Computed values

crystal; space group; system; experimental value; method; result
GaBP2; P-4m2, tetragonal; -; -; PET-OMAD-S (machine-learned potential); S at 298.15 K 75.16 J/(mol K)
Sm2ZnGe2; P4/mbm, tetragonal; element: Zn; -; PBEsol, harmonic; "ratio of upper to lower edge frequency of the lowest phonon band gap (PBEsol, 1 if no gap) 1.08; ZPE (PBEsol) 23.5 meV per atom; vibrational contribution to the entropy at T = 298 K from DFT-PBEsol 198.5 J/(mol K); average Zn vibrational frequency (PBEsol) 91 cm⁻¹; mean force constant of Zn (PBEsol) 35 N/m; one-dimensional root mean square displacement of zinc atoms at 0 K (PBEsol) 0.0565 Å"
chalcopyrite CuGaTe2; I-42d; -; linear thermal expansion coefficient = 6.9 10⁻⁶/K (chalcopyrite, 300 K); PET-OMAD-S (machine-learned potential); "average linear CTE at 300 K 8.459 ppm/°C; average Grüneisen parameter at 300 K 0.912; CP(T = 300 K) 96.60 J/(mol K); S at 298.15 K 164.08 J/(mol K)"
ZrTaC2; R-3m; -; -; DFT (PBEsol); "lowest Γ-point phonon frequency excluding acoustic modes (imaginary reported as negative) 152.3 cm⁻¹; average linear CTE at 300 K 5.227 ppm/°C; in-plane (⊥ c) coefficient of linear thermal expansion at 300 K 5.205 ppm/°C; linear thermal expansion coefficient parallel to the c axis at 300 K 5.272 ppm/°C; average Grüneisen parameter at 300 K 1.723; CP(T = 300 K) 75.16 J/(mol K)"
La3HfSb5; P63/mcm, hexagonal; -; -; PBEsol, quasi-harmonic to first order, at constant pressure, with the electrons' part, if any; heat capacity at constant pressure at 300 K by PBEsol 225.0 J/(mol K)
half-Heusler niobium iron antimonide (NbFeSb); -; under 3 GPa pressure; NbFeSb (F-43m) at ambient pressure: linear thermal expansion coefficient = 9 10⁻⁶/K (polycrystal, 99% dense, 300 to 1073 K, push-rod dilatometer); DFT (PBEsol); "lowest Γ-point phonon frequency excluding acoustic modes (imaginary reported as negative) 218.1 cm⁻¹; average linear CTE at 300 K 6.020 ppm/°C; average Grüneisen parameter at 300 K 1.586; CP(T = 300 K) 68.70 J/(mol K); S at 298.15 K 81.78 J/(mol K)"
copper (Cu); -; -; linear thermal expansion coefficient = 17 10⁻⁶/K (cubic, 298 K), Grüneisen parameter = 1.96 (derived from expansion, compressibility and heat capacity), heat capacity = 24.5 J/(mol K) (300 K), standard entropy = 33.15 J/(mol K) (native copper, 298 K); PET-OMAD-S (machine-learned potential); "average linear CTE at 300 K 15.72 ppm/°C; average Grüneisen parameter at 300 K 2.081; CP(T = 300 K) 24.19 J/(mol K); S at 298.15 K 31.84 J/(mol K)"
rock-salt lithium iodide (LiI); -; -; linear thermal expansion coefficient = 56 10⁻⁶/K (rocksalt), Grüneisen parameter = 2.19 (NaCl structure, from thermal data), heat capacity = 51 J/(mol K) (298 K), standard entropy = 86.7 J/(mol K) (cubic, 298 K); DFT (PBEsol); "average linear CTE at 300 K 45.78 ppm/°C; average Grüneisen parameter at 300 K 2.022; CP(T = 300 K) 51.78 J/(mol K); S at 298.15 K 82.74 J/(mol K)"